Within PET-OMat-S (machine-learned potential), CsCl-type ZnO is found to have a volume of 9.8 Å³ per atom. When ZnO (P63mc) is measured, the volume is 11.90 Å³/atom (298 K, diffraction).
Within hybrid DFT (HSE06), IrAsTe (P2_13) is found to have a theoretical least direct gap of 2.01 eV.
Cd4SiAs4 (I4_1/amd) was studied in r2SCAN+rVV10, where its formation energy equals -0.03 eV per atom.
Within r2SCAN+rVV10, Cs2NaCuCl6 (Fm-3m) is found to have a magnetic moment of 0.00 μB per atom.
Cs2AgCl7 (I4/mmm) was studied in DFT (LDA), where its formation energy equals -1.36 eV per atom.
Within DFT (r2SCAN), Cs2ZnRu(CN)6 (Fm-3m) is found to have a bulk modulus of 62 GPa.
CrPt9Al2 (P4/mmm) was studied in DFT (r2SCAN), where its bulk modulus equals 243 GPa.
Within SevenNet-0 (machine-learned potential), Ca2ZnNSb (P2_1/m) is found to have a shear modulus (Hill average) of 16.40 GPa, a Young's modulus (Hill average) of 43.61 GPa, a Poisson's ratio (Hill average) of 0.329, a longitudinal speed of sound in a polycrystal of 3.919 km/s, a transverse speed of sound in a polycrystal of 1.977 km/s and an elastic Debye temperature of 234.6 K.
Rh2AgGa3 (P4/mmm) was studied in DFT (PBEsol), where its lowest optical phonon at the zone centre (negative if imaginary) equals 55.56 cm⁻¹, its resistivity from phonons at 300 K (in the basal plane) equals 35.24 μΩ cm, its resistivity from phonons at 300 K (along c) equals 26.22 μΩ cm, its electron-phonon coupling constant λ equals 0.514 and its electrons' mean free path at 300 K equals 6.465 nm.
Within DFT (r2SCAN), AgC2N3 (P3_121) is found to have a powder d of 0.14 pm/V, a largest d with pump and harmonic polarised alike of 0.21 pm/V and a Miller ratio of 0.006 pm/V.
CsMgTiF6 (Imma) was studied in hybrid DFT (HSE06), where its theoretical band gap equals 3.23 eV.
A pair made of In-site Al and In-site Zn in c-In2O3 was studied in DFT (r2SCAN) (remark: the host may rearrange around Al_In–Zn_In(+1); the host may rearrange around Zn_In(+1)), where its binding energy (positive if they attract) (Al_In(0) + Zn_In(+1) → Al_In–Zn_In(+1)) equals 0.15 eV.
Ga5P4As (R3m) (on the lattice of Ga5P4Sb) was studied in DFT (r2SCAN), where its mean distance to the nearest neighbour equals 2.409 Å and its mean distance from the As site to its 4 nearest neighbours equals 2.459 Å.
SrAu2P (I-4m2) was studied in DFT (r2SCAN), where its mean interband ε2 from 800 to 2500 nm equals 4.7.
SmHgW2O8 (P-1) was studied in r2SCAN+rVV10, where its formation energy equals -2.42 eV per atom.
Ti3Pt (Pm-3n) was studied in DFT (r2SCAN), where its permittivity at 633 nm (ε1) equals -11 and its permittivity at 633 nm (ε2) equals 27.